DFT results

FeGe2 (I4/mcm) (+1.6% biaxial strain in the (110) plane) was studied in LAK, where its density of states within about 0.2 eV of the Fermi level equals 0.322 states/eV per atom, its spin polarisation near the Fermi level equals 18.39 % and its largest spin moment on one atom equals 2.365 μB. In experiments on unstrained FeGe2 (I4/mcm), the ordered moment is 1.2 μB (for Fe).
Mg7Tl (P-6m2) was studied in HSE06 hybrid DFT (remark: doubtful: it includes the strain energy of another functional's geometry), where its formation energy equals -0.02 eV per atom.
Within r²SCAN+U, O3-type KCrO2 (at 600 kelvin) is found to have a lattice thermal conductivity of 10 W/(m K), an isotopically pure lattice thermal conductivity of 10 W/(m K), a lattice thermal conductivity in 100 nm grains of 8.3 W/(m K), a lattice thermal diffusivity of 3.2 mm²/s, an isochoric heat capacity of 3.23 MJ/(m³ K) and a heat capacity weighted anharmonic linewidth percent of frequency of 2.0.
the L21 ScCu2Ga(100) surface (top layer 2 Cu, then ScGa and, on the other side, top layer ScGa, then 2 Cu) was studied in r2SCAN meta-GGA, where its mean surface energy equals 1.71 J/m² and its mean tensile surface stress averaged over directions equals 2.7 N/m.
Within r2SCAN meta-GGA, a neutral barium vacancy in Ba2VN3 (Cmce) (8f (0, 0.06, 0.15), under barium-rich growth conditions) is found to have a unrelaxed formation energy of 6.32 eV.
the AlB2-type YB2(10-11) surface (P6/mmm) (d_slab = 20.5 Å) was studied in DFT (PBEsol), where its density of states within about 0.2 eV of the Fermi level equals 0.326 states/eV per atom.
Sr6MgRu2O12 (C2/m) was studied in r²SCAN shifted to the HSE06 gap, where its refractive index at long wavelengths equals 2.24, its electronic permittivity equals 5.03, its refractive index at 589 nm equals 2.48, its birefringence at long wavelengths equals 0.128, its birefringence at 589 nm equals 0.284 and its onset of direct absorption at 1 per μm equals 2.66 eV.
Within r2SCAN meta-GGA, the NdAuSb(0001) surface (P6_3/mmc) (top layer a half layer of Nd, then Sb) is found to have a surface energy of 1.08 J/m².
BiMo2S2 (P2_1/m) was studied in HSE06 hybrid DFT, where its computed band gap with spin-orbit coupling equals 0.00 eV.
Within r²SCAN+rVV10, Ba2GaSiP (P2_1/m) is found to have an energy above hull of 96 meV/atom, a cohesive energy of 3.95 eV/atom and a density of 4.23 g/cm³.
Within r²SCAN+rVV10, GaAl3Sb4 (P-43m) is found to have a volume of 29.0 Å³ per atom.
Within r2SCAN meta-GGA, ScRhPtGa (I-4m2) is found to have a resistivity times mean free path along worst axis of 54.8 ×10⁻¹⁶ Ω m².
C10H10N2NiS8 (P2_1/c) was studied in r²SCAN+rVV10, where its formation energy equals -0.02 eV per atom.
Within r2SCAN meta-GGA, K2Cu2MgSe4 (C2/m) is found to have a colour CIELAB (L*) of 41, a colour CIELAB (a*) of -7, a colour CIELAB (b*) of -3 and a colour CIELAB (C*) of 8.
Within r2SCAN meta-GGA, CsAgGeF6 (P312) is found to have an electrons per atom (filled shells, Ge 4p) of 0.7, a band centre from the valence band top (filled shells, Ge 4p) of -5.68 eV, an electrons per atom (filled shells, F 2p) of 5.6 and a band centre from the valence band top (filled shells, F 2p) of -3.78 eV.
Within r²SCAN+rVV10, CsTbSiS4 (P2_12_12_1) is found to have a highest phonon frequency of 588 cm-1, a highest longitudinal phonon frequency at gamma of 588 cm-1, a mean phonon frequency of 220 cm-1, a Debye temperature of the mean phonon frequency of 423 K, a widest phonon gap of 95 cm-1 and a zero point energy of 41.0 meV/atom.